{"formula": "SrRhZn3", "sg": "P4/nmm", "xc": "r2SCAN", "mean net atomic charge of Sr from Bader analysis [e]": 1.39, "mean net atomic charge of Rh from Bader analysis [e]": -1.17, "mean net atomic charge of Zn from Bader analysis [e]": -0.07}
{"formula": "monoclinic Ba2CaUO6(001)", "sg": "#14", "case": "terminated by 2 O, with CaU beneath, from the bulk band edges", "xc": "HSE06", "surface electron affinity (EA) [eV]": 0.95}
{"formula": "MoSi2-type Ti2Zn", "sg": "I4/mmm", "xc": "r2SCAN", "frequency-pressure slope of the highest phonon mode [cm-1/GPa]": 3.0, "mode gamma of the highest-energy phonon": 1.28, "minimum mode Grüneisen parameter γ_min (ω ≥ 50 cm-1)": 1.02, "bulk modulus [GPa]": 122}
{"formula": "rhombohedral LaCu4P2", "sg": "#166", "xc": "r2SCAN", "Drude plasma energy ħΩ_p [eV]": 3.84, "rms band velocity at the Fermi level [×10⁵ m/s]": 7.21, "λ × ρ0 [×10⁻¹⁶ Ω m²]": 24.7, "ωp,min [eV]": 3.46, "ħω_p (max) [eV]": 4.51, "ρ0λ along the best axis [×10⁻¹⁶ Ω m²]": 18.6}
{"formula": "Pnma MoO3(100) on I-42d ZnSnP2(110)", "xc": "r2SCAN+rVV10 with HSE06 band edges", "VBO (MoO3 − ZnSnP2) [eV]": -2.90, "CBO (MoO3 − ZnSnP2) [eV]": -1.42}
{"formula": "CrPt2Cu", "sg": "I4/mmm", "xc": "r2SCAN", "Cr–Pt nearest-neighbor distance [angstrom]": 2.68, "Pt–Cu nearest-neighbor distance [angstrom]": 2.68}
{"formula": "tetragonal CuIn5S8", "sg": "#111", "xc": "HSE06", "calculated minimum vertical gap between the valence and conduction bands [eV]": 1.54, "calculated Eg (with SOC) [eV]": 1.51, "measured": "CuIn5S8 (alloy, Fd-3m): smallest direct gap 1.62 eV (300 K, photoresponse edge of a surface barrier), band gap 1.3 eV (optical absorption)"}
{"formula": "tetragonal NiRhPtZn", "sg": "#119", "xc": "r2SCAN", "small-sphere absorption in water over the 400–700 nm range [μm²/μm³]": 14, "small-sphere absorption in water over the 700–1350 nm range [μm²/μm³]": 3.7}
{"formula": "hexagonal Bi2Si3O9", "sg": "#176", "xc": "r2SCAN", "frequency-pressure slope of the highest phonon mode [cm-1/GPa]": 6.6, "mode gamma of the highest-energy phonon": 0.35, "minimum mode Grüneisen parameter γ_min (ω ≥ 50 cm-1)": -0.4, "bulk modulus [GPa]": 57}
{"formula": "columbite manganese niobate", "xc": "r2SCAN0", "ΔEf [eV atom⁻¹]": -2.85}
{"formula": "Lu(NH3)Br3", "sg": "P-1", "xc": "r2SCAN+rVV10", "average volume per atom [A^3/atom]": 20.1}
{"formula": "monoclinic C2H6CdCl2N10", "sg": "#14", "xc": "r2SCAN+rVV10 shifted to the HSE06 gap", "589 nm refractive index along an indicatrix axis inclined at 27° to a": 1.59, "index of refraction along b at a wavelength of 589 nm": 1.84, "index of refraction at 589 nm for light polarized 47° from the c-axis": 1.85}
{"formula": "β-tin monosulfide", "sg": "#63", "case": "H_i center", "xc": "r2SCAN+rVV10 with HSE06 band edges", "remark": "further charges may be stable; By its imaginary polar vibration the perfect crystal would distort at 0 K, and these numbers are for the undistorted form", "(+1/-1) thermodynamic transition level below the conduction band edge [eV]": 0.00}
{"formula": "triclinic Sr2Ca6Mn8O21", "sg": "#1", "xc": "r2SCAN+U", "D(EF) [per eV per atom]": 0.098}
{"formula": "hexagonal AgNiS2", "sg": "#194", "case": "(0001) biaxial strain, ε = +1.5%", "xc": "PET-OMat-S (machine-learned potential)", "average volume per atom [A^3/atom]": 18.3}
{"formula": "BeMg3SeTe3", "sg": "P3m1", "xc": "PET-MAD-S 1.6 (machine-learned potential)", "lowest optical phonon frequency at Γ (imaginary shown as negative) [1/cm]": 32.10}